Simulation summary

monolayer GeS on Sb(0001) by r2SCAN+rVV10 => unrelaxed work of separation 0.317 J/m², spacing 3.155 Å, work function of the contact 4.297 eV, change of vacuum level on adding the sheet 0.065 eV
MoAlB MAB phase, p-type conduction by HSE06+SOC => Seebeck coefficient at 600 K (doping 1e+18 per cm³) -18 μV/K, Seebeck coefficient at 600 K (doping 1e+19 per cm³) -18 μV/K, Seebeck coefficient at 600 K (doping 1e+20 per cm³) -18 μV/K, Seebeck coefficient at 600 K (doping 1e+21 per cm³) -17 μV/K
SrCr2O4 (Pmmn) by r2SCAN+U shifted to the HSE06 gap => refractive index at 589 nm (along a) 2.04, refractive index at 589 nm (along b) 1.97, refractive index at 589 nm (along c) 2.05
rhombohedral LaPd2Au (R-3m, No. 166) by HSE => calculated band gap 0.0 eV
FeSb3(PO4)6 (R3) by r2SCAN+U => energy above hull 0.0 meV/atom, density 3.69 g/cm³, formation energy with spin-orbit coupling -2.154 eV/atom
8H-silicon carbide (P63mc, No. 186) by HSE => volume 10 Å³/atom; vs measured: volume 10.34 Å³/atom (8-layer polytype, diffraction)
monoclinic Sr2V3O8 (C2/m, No. 12) by r2SCAN+U => nearest neighbours (V–O) 1.84 Å, nearest neighbours (Sr–O) 2.43 Å
monoclinic CsRbTe5 (Cm, No. 8) by r2SCAN+rVV10 shifted to the HSE06 gap => refractive index at long wavelengths 3.30, electronic permittivity 10.9, refractive index at 589 nm 3.89, birefringence at long wavelengths 0.611, birefringence at 589 nm 2.738, onset of direct absorption at 1 per μm 1.30 eV
Co2(TeO3)F2 (Pnma) by r2SCAN+U => rms displacement at 298 K (O, a) 0.103 Å, rms displacement at 298 K (O, b) 0.078 Å, rms displacement at 298 K (O, c) 0.099 Å, rms displacement at 298 K (F, a) 0.085 Å, rms displacement at 298 K (F, b) 0.124 Å, rms displacement at 298 K (F, c) 0.096 Å
orthorhombic lithium magnesium germanate (Pmn21, No. 31) by r²SCAN => rms displacement along one axis at 0 K (Li) 0.078 Å, rms displacement along one axis at 0 K (Mg) 0.051 Å, rms displacement along one axis at 0 K (Ge) 0.036 Å, rms displacement along one axis at 0 K (O) 0.055 Å
TaNbCo2Cu2 (Cm), neutral Co-on-Nb antisite (next to 3 Co, 9 Cu, 1 Nb and 3 Ta), 36-atom cell, from the pure elements by SevenNet-l3i5 (machine-learned potential) => formation energy 0.4 eV
Ni3Ge2 (Pmma) by r²SCAN => plasma energy 4.2 eV, root mean square Fermi speed 0.41 ×10⁶ m/s, states of both spins at Fermi level 0.50 per eV per atom, electron phonon coupling lambda 0.32, transport electron phonon coupling 0.36, phonon energy below which half of the transport coupling lies 13 meV
monoclinic In4GaAlAs6 (Pm, No. 6), neutral aluminum interstitial (Al_{i}), 24-atom host supercell, chemical potentials taken from the elemental phases by PBEsol+D3 (remark: doubtful: it includes the strain energy of another functional's geometry) => formation energy 1.7 eV
NaVI4 (P-1) by r2SCAN+U+rVV10 => sizes of spin moments (with spin-orbit coupling, V) 2.08 μB, net spin moment (with spin-orbit coupling) 2.01 μB per formula unit
tetragonal YRhIn5 (P4/mmm, No. 123) by r²SCAN => mean Bader charge (Y) 1.48 e, mean Bader charge (Rh) -0.99 e, mean Bader charge (In) -0.10 e
monoclinic Zn2Si2AsP3 (C2, No. 5), silicon vacancy defect (Vac_{Si}) by r2SCAN with HSE06 band edges (remark: further charges may be stable) => zero phonon line (electron capture at charge +1) 1.25 eV, relaxation energy (electron capture at charge +1) 0.47 eV, mean phonon energy (electron capture at charge +1) 27 meV, lower bound on the Huang Rhys factor (electron capture at charge +1) 17.5, classical barrier to nonradiative capture (electron capture at charge +1) 0.32 eV, emission peak if radiative (electron capture at charge +1) 0.77 eV
LaPtGa2 (Cmcm) by r²SCAN => width of hyperbolic range 0.00 eV, mean interband ε2 from 800 to 2500 nm 39
ZnTe0.875S0.125/ZnTe0.1875Se0.8125 heterojunction on MgSe(001) by HSE06+SOC => electron barrier from the first layer into the second -0.599 eV, hole barrier from the first layer into the second 0.464 eV, calculated first layer's gap 1.946 eV, calculated second layer's gap 1.811 eV
tetragonal NbNi2Si2 (I4/mmm, No. 139), at the lattice parameters of ZrNi2Si2 by HSEsol => calculated band gap 0.0 eV
ZnAs2 (P21/c), P on As's site, site 4e at 0.07 0.74 0.89, in the growth that favours it most by r2SCAN with HSE06 band edges => formation energy with Fermi level at valence band top (charge +1) 0.25 eV, formation energy with Fermi level at valence band top (charge 0) 0.00 eV
SrZn2N2 (P-3m1) by HSE => calculated least direct gap 1.66 eV, calculated band gap with spin-orbit coupling 1.65 eV; vs measured: band gap 1.6 eV (powder)
tetragonal Sc2Au3 (I4/mmm, No. 139) by r²SCAN => field gradient Vzz (Sc) 0.26 ×10²¹ V/m², field gradient's asymmetry (Sc) 0.00, quadrupole coupling size (Sc) 1.39 MHz, highest NQR line (Sc) 0.297 MHz
monoclinic Cr2SnGeO8 (C2/m, No. 12) by r2SCAN+U => elastic constant (C11) 431 GPa, elastic constant (C12) 0.2 GPa, elastic constant (C13) 157 GPa, elastic constant (C22) 469 GPa, elastic constant (C23) 158 GPa, elastic constant (C33) 513 GPa
monoclinic CoMn5O12 (C2/m, No. 12) by r2SCAN+U+rVV10 shifted to the HSE06 gap => refractive index at long wavelengths 2.57, electronic permittivity 6.63, refractive index at 589 nm 2.78, birefringence at long wavelengths 0.549, birefringence at 589 nm 0.648, Abbe number 8.6
TeO2 (110) (P41212)/LuTaO4 (010) (P2/c) junction by r2SCAN+rVV10 => work of separation 0.568 J/m², shortest distance across 2.16 Å, interface dipole -1.36 eV
Pt (001)/ZnO (10−10) interface by r2SCAN+rVV10 with HSE06 band edges => electron barrier 0.702 eV; vs measured: Pt on ZnO: Schottky barrier for electrons 0.75 eV (300 K)
orthorhombic Cs3WAsSe3 (Pnma, No. 62) by HSE => calculated least direct gap 2.13 eV, calculated band gap with spin-orbit coupling 2.03 eV
tetragonal Ni2RhZn (I4/mmm, No. 139) by r²SCAN => interband ε2 (3 eV) 11, interband ε2 (5 eV) 5.9
tetragonal K3IO5 (P4/nmm, No. 129) by r²SCAN => electron density of states mass 0.74 m_e, effective density of conduction states at 300 K 1.6e+19 per cm³, distance to the next conduction band 0.44 eV, hole mass 4.9 m_e, hole density of states mass 6.3 m_e, effective density of valence states at 300 K 3.9e+20 per cm³
monoclinic AgBiSn2Se4 (P2/m, No. 10) by r2SCAN+rVV10 => interband ε2 (0.5 eV) 12, interband ε2 (0.75 eV) 18, interband ε2 (1 eV) 32, interband ε2 (1.25 eV) 33, interband ε2 (1.5 eV) 39, interband ε2 (2 eV) 29
Ga2GeSe (I-42d), Si on Ga's site by r2SCAN with HSE06 band edges => transition level above valence band (+1/0) 1.19 eV, transition level below conduction band (+1/0) 0.00 eV
trigonal MgIr2Sn2 (P-3m1, No. 164) by GGA-PBEsol => bulk modulus 139 GPa